When monoclinic K₂CAsPO₇ in P2₁/m, no. 11 is calculated with DFT-HSE06, the theoretical least direct gap is 5.81 eV and the theoretical band gap with spin-orbit coupling is 5.77 eV. We ran DFT-HSE06 on orthorhombic perfluoroammonium tetrafluoroborate in Pbcm, no. 57 and found that its theoretical least direct gap is 7.12 eV and its theoretical band gap with spin-orbit coupling is 7.07 eV. We ran DFT-HSE06 on triclinic CsTiSn₂Cl₈ in P1̄, no. 2 and found that its theoretical least direct gap is 2.92 eV and its theoretical band gap with spin-orbit coupling is 2.87 eV. We ran HSE06 with spin-orbit coupling on alpha-BaZn₂As₂ in Pnma, no. 62 (geometry optimized with r2SCAN) and found that its theoretical least direct gap is 0.71 eV. We ran DFT-HSE06 on Ca3AsP in P21/c and found that its theoretical least direct gap is 1.47 eV and its theoretical band gap with spin-orbit coupling is 1.47 eV. When monoclinic Na₄Co₇(PO₄)₆ in Cm, no. 8 is calculated with DFT-HSE06, the theoretical least direct gap is 4.10 eV. When hexagonal LiLa₃SnS₇ in P6₃, no. 173 is calculated with DFT-r2SCAN, the theoretical least direct gap is 2.68 eV and the theoretical band gap with spin-orbit coupling is 2.44 eV. As measured, it has a band gap of 2.4 eV (hexagonal). When La2CuInS5 in Cmc21 is calculated with DFT-HSE06, the theoretical least direct gap is 1.06 eV and the theoretical band gap with spin-orbit coupling is 1.06 eV. We ran PBE0 on orthorhombic Rb₃Ti₃O(PO₄)₃(P₂O₇) in Pca2₁, no. 29 (geometry optimized with r2SCAN) and found that its theoretical least direct gap is 5.17 eV. Experimentally, it has a band gap of 3.54 eV (orthorhombic, UV-Vis diffuse reflectance). We ran DFT-HSE06 on monoclinic KCuBr₂F in P2₁/m, no. 11 and found that its theoretical least direct gap is 2.20 eV. When cubic Cs₂LiInF₆ in Fm3̄m, no. 225 is calculated with DFT-r2SCAN, the theoretical least direct gap is 6.44 eV. We ran r2SCAN+rVV10 on hexagonal Rb₅NaBi₂ in P6₃/mmc, no. 194 and found that its theoretical least direct gap is 0.27 eV and its theoretical band gap with spin-orbit coupling is 0.00 eV. We ran DFT-HSE06 on hexagonal KPbSb in P6₃mc, no. 186 and found that its theoretical least direct gap is 0.83 eV, its theoretical band gap with spin-orbit coupling is 0.26 eV and its theoretical least direct gap with spin-orbit coupling is 0.29 eV. We ran DFT-HSE06 on triclinic SrAsS₃ in P1, no. 1 and found that its theoretical least direct gap is 2.61 eV and its theoretical band gap with spin-orbit coupling is 2.53 eV. We ran HSEsol on pyrite-type nickel diselenide in Pa3̄, no. 205 and found that its theoretical least direct gap is 1.59 eV. We ran DFT-r2SCAN on orthorhombic AgPtPS₂ in Cmc2₁, no. 36 and found that its theoretical least direct gap is 0.81 eV and its theoretical band gap with spin-orbit coupling is 0.48 eV. We ran DFT-HSE06 on Cs2Pb2Po(CO3)F2 in P-6m2 and found that its theoretical least direct gap is 1.52 eV. When C10H12AgF4N2NbO3 in Cmme is calculated with DFT-HSE06, the theoretical least direct gap is 3.39 eV and the theoretical band gap with spin-orbit coupling is 3.16 eV. We ran DFT-HSE06 on monoclinic Mg₃MnO₂(BO₃)₂ in C2/m, no. 12 and found that its theoretical least direct gap is 2.87 eV. We ran DFT-r2SCAN on monoclinic Na₆ZnSn₂ in C2/m, no. 12 and found that its theoretical least direct gap is 0.47 eV and its theoretical band gap with spin-orbit coupling is 0.07 eV. We ran DFT-HSE06 on Cu3PSe4 in Pmn21 and found that its theoretical least direct gap is 1.07 eV and its theoretical band gap with spin-orbit coupling is 1.04 eV. As measured, it has a band gap of 1.35 eV (optical band gap). We ran DFT-r2SCAN on rhombohedral Ag₃Bi₃GeS₈ in R3̄m, no. 166 and found that its theoretical least direct gap is 0.78 eV and its theoretical band gap with spin-orbit coupling is 0.31 eV. We ran r2SCAN+U on triclinic MnAlW₂O₈ in P1̄, no. 2 and found that its theoretical least direct gap is 1.18 eV and its theoretical band gap with spin-orbit coupling is 1.11 eV. When monoclinic Ag₂AtF·H₂O in P2₁, no. 4 is calculated with DFT-HSE06, the theoretical least direct gap is 1.49 eV, the theoretical band gap with spin-orbit coupling is 1.00 eV and the theoretical least direct gap with spin-orbit coupling is 1.00 eV. When triclinic MnP₂O₇ in P1̄, no. 2 is calculated with DFT-HSE06, the theoretical least direct gap is 3.67 eV. When tetragonal Cu₂BeGeTe₄ in I4̄2m, no. 121 is calculated with HSE06+D3, the theoretical least direct gap is 0.47 eV, the theoretical band gap with spin-orbit coupling is 0.00 eV, the density is 6.11 g/cm³ and the energy above competing phases is 28 meV/atom. We ran DFT-HSE06 on C4H6N4O7 in P-1 and found that its theoretical least direct gap is 3.46 eV and its theoretical band gap with spin-orbit coupling is 3.46 eV. We ran DFT-HSE06 on inverse perovskite Sr₃GeO in Pnma, no. 62 and found that its theoretical least direct gap is 0.73 eV and its theoretical band gap with spin-orbit coupling is 0.70 eV. We ran DFT-HSE06 on hexagonal NaNbO₂ in P6₃/mmc, no. 194 and found that its theoretical least direct gap is 2.41 eV. We ran DFT-HSE06 on monoclinic CaVCl₄ in C2/m, no. 12 and found that its theoretical least direct gap is 4.11 eV. When hexagonal Ba₃LuRu₂O₉ in P6₃/mmc, no. 194 is calculated with DFT-HSE06, the theoretical least direct gap is 1.66 eV. When MnScSe3 in C2/m is calculated with DFT-HSE06, the theoretical least direct gap is 0.78 eV.